Computed values

1. Fe₅Al₂ [R3̄m]: r2SCAN+SOC magnetic anisotropy constant 1.15 MJ/m³, magnetic anisotropy energy 0.12 meV per magnetic atom, magnetic anisotropy field 1.7 T, magnetic hardness parameter 0.73, bound on the energy product 546 kJ/m³, spin magnetisation 1.66 T
2. BaSr₂O₃ [Immm]: r²SCAN lowest optical phonon at the zone centre (negative if imaginary) 76.41 cm⁻¹
3. Sr₃Pd₃Ga [C2/m]: r²SCAN resistivity times mean free path along worst axis 47.2 ×10⁻¹⁶ Ω m²
4. HoNi₄P₂ [P4₂/mnm]: r²SCAN mean Bader basin volume (Ho) 13.8 Å³, mean Bader basin volume (Ni) 11.1 Å³, mean Bader basin volume (P) 15.0 Å³
5. Sb₄Se₃S₃ [P2₁/m], electrons: r2SCAN+SOC (remark: The undoped crystal's own electrons and holes change the coefficient by 10 μV/K or more up to 10¹⁸ per cm³ at 900 K, and the second set's often at heavier doping and lower temperature too. Those values hang on the gap, and on giving electrons and holes the same relaxation time. r2SCAN usually makes a gap too narrow. HSE06 gives these bands a gap of 1.47 eV) Seebeck coefficient at 900 K (doping 1e+18 per cm³) -595 μV/K, Seebeck coefficient at 900 K (doping 1e+19 per cm³) -410 μV/K, Seebeck coefficient at 900 K (doping 1e+20 per cm³) -217 μV/K, Seebeck coefficient at 900 K (doping 1e+21 per cm³) -72 μV/K
6. W₅Mo₃ [P4/mmm]: r²SCAN unscreened plasma energy of free electrons 7.37 eV, least unscreened plasma energy over polarisations 7.20 eV, lowest plasmon 10.48 eV, sunlight absorbed by an opaque piece 37 %, daylight through a 10 nm film 16 %, width of hyperbolic range 0.00 eV
7. Pd₂B [Pnnm]: r²SCAN nearest neighbours (Pd–B) 2.11 Å
8. Zr₃Co₈Cu [R3m]: r²SCAN electrons per atom (filled shells, Zr 4d) 3.2, band centre from the Fermi level (filled shells, Zr 4d) -2.69 eV, electrons per atom (filled shells, Co 3d) 7.8, band centre from the Fermi level (filled shells, Co 3d) -2.58 eV, electrons per atom (filled shells, Cu 3d) 9.7, band centre from the Fermi level (filled shells, Cu 3d) -2.97 eV
9. SrMnF₆ [R3̄]: r2SCAN+U energy above hull 30 meV/atom, density 3.67 g/cm³ [lab value: SrMnF6 (BaGeF6 type, R-3m): density 4.43 g/cm³ (powder, X-ray density)]
10. La₃Ni₂Zn₉ [Immm]: r²SCAN formation energy -0.3 eV per atom
11. Cs₃InO₃ (100) surface [P2₁/c]: r²SCAN surface energy 0.2 J/m²
12. Mg₂ZnCdTe₄ [Pm], biaxially strained by +2.4% in the (001) plane, cell otherwise fixed: SevenNet-l3i5 (machine-learned potential) energy relative to the unstrained cell 9.108 meV/atom, mean in-plane stress, positive in tension 1.704 GPa
13. MoPt₃ [Pm3̄m], biaxial ε_∥ = -0.75%, (001) plane: r²SCAN net magnetic moment 0.5 μB per atom
14. YbNiGe [Pnma]: r²SCAN formation energy -0.7 eV per atom
15. Pd₅Ag₂Si₃ [P2₁/m], NM calculation: r²SCAN volume 15 Å³ per atom
16. Fe₅Rh [Cmmm]: r²SCAN formation energy -0.1 eV per atom
17. C4H20Cl6Ir2O6 [P-1]: HSE12 calculated smallest direct gap 4.297 eV
18. LaGaOSe₂ (010) surface [Pca2₁], terminated by Se over Ga, from the bulk band edges: HSE06 surface electron affinity 4.7 eV
19. Ba₅(BO₃)₃F [Pnma]: r²SCAN bulk modulus 57 GPa
20. Rb₄CePa₃O₁₂ [Im3̄m]: r²SCAN states at the Fermi level 0.39 per eV per atom
21. NbRuPt₂ [P4/mmm]: r²SCAN formation energy -0.6 eV per atom
22. MgZn3O4 [Pmn21], holes: HSE06+SOC Seebeck coefficient at 300 K (doping 1e+18 per cm³) 688 μV/K, Seebeck coefficient at 300 K (doping 1e+19 per cm³) 490 μV/K, Seebeck coefficient at 300 K (doping 1e+20 per cm³) 296 μV/K, Seebeck coefficient at 300 K (doping 1e+21 per cm³) 127 μV/K
23. Y₃Rh₂In₄ [P6̄]: r²SCAN interband ε2 (3 eV) 13, interband ε2 (5 eV) 7.2
24. CuAlF₆ [P3̄]: WC (remark: doubtful) net magnetic moment 0.1 μB per atom
25. orthorhombic gadolinium scandate: B3LYP static dielectric constant 28 [lab value: static permittivity 23.8 (capacitance at room temperature)]
26. Ag₂ZnAsSeS₃ [Cc]: r²SCAN formation energy -0.3 eV per atom
27. Ba₂EuSbO₆ [Fm3̄m]: PBE0 spin moment of Eu 5.87 μB
28. MgCd₄ZnS₆ [P3m1]: PET-MAD-S 1.6 (machine-learned potential) elastic constant C44 15.40 GPa, Poisson's ratio (Hill average) 0.368, longitudinal speed of sound in a polycrystal 4.485 km/s, transverse speed of sound in a polycrystal 2.049 km/s, elastic Debye temperature 238.6 K
29. NiSe [R-3m], sheet, 2 layers: r2SCAN+D3(BJ) cleavage energy 0.6 J/m²
30. TaAu [P4/nmm]: MN12-L density of states within about 0.2 eV of the Fermi level 0.736 states/eV per atom, mean Fermi velocity 5.416 10⁵ m/s
31. Y₃Ir₃Zn [Cmcm]: r²SCAN interband ε2 (3 eV) 13, interband ε2 (5 eV) 7.7
32. Sr₆Y₃Cu₈FeO₂₂ [P2/m]: r2SCAN+U volume 12 Å³ per atom